First-principles data

Within HSE06 hybrid DFT, Ba2WO5 in Pnma is found to have a heat of formation of -2.7 eV per atom.
LaAg2CuF8 in P-1 was studied in r2SCAN+U, where its heat of formation equals -2.4 eV per atom.
Within r2SCAN+rVV10, BaPdSb in P-6m2 is found to have a heat of formation of -1.0 eV per atom.
Within r2SCAN+D4, Sb2Te3 in C2/m is found to have a heat of formation of -0.1 eV per atom. As measured, Sb2Te3 (rhombohedral, R-3m) has a formation enthalpy of -56.5 kJ/mol (298 K).
NaOsF6 in R-3 was studied in r2SCAN meta-GGA, where its heat of formation equals -2.3 eV per atom.
GdI2 in P-3m1 was studied in r2SCAN+rVV10, where its heat of formation equals -1.4 eV per atom.
BaLaSn2 in Cmcm was studied in r2SCAN meta-GGA, where its heat of formation equals -0.8 eV per atom.
Sc4RhGe8 in Pmm2 was studied in r2SCAN meta-GGA, where its heat of formation equals -0.6 eV per atom.
Li4Sr3Ge2N6 in C2/m was studied in r2SCANh, where its heat of formation equals -0.7 eV per atom.
Within r2SCAN+U, PbMn3(CO3)4 in R32 is found to have a heat of formation of -1.8 eV per atom.
Within r2SCAN meta-GGA, Y2PtN2 in I4/mmm is found to have a heat of formation of -1.6 eV per atom.
Sr2Ta2O7 in C2/m was studied in r2SCAN meta-GGA, where its heat of formation equals -3.2 eV per atom.
YMgAg2 in Fm-3m was studied in r2SCAN meta-GGA, where its heat of formation equals -0.3 eV per atom.
Within r2SCAN meta-GGA, SrHfO3 in Imma is found to have a heat of formation of -3.6 eV per atom. Measurements on SrHfO3 (Pnma) find a formation enthalpy of -1784 kJ/mol (298 K, Kubaschewski's thermochemical tables).
CaAu2O4 in I4_1/a was studied in r2SCAN meta-GGA, where its heat of formation equals -1.2 eV per atom.
Within r2SCAN meta-GGA, a random alloy of BaCaCuO3 in Immm is found to have a heat of formation of -2.2 eV per atom.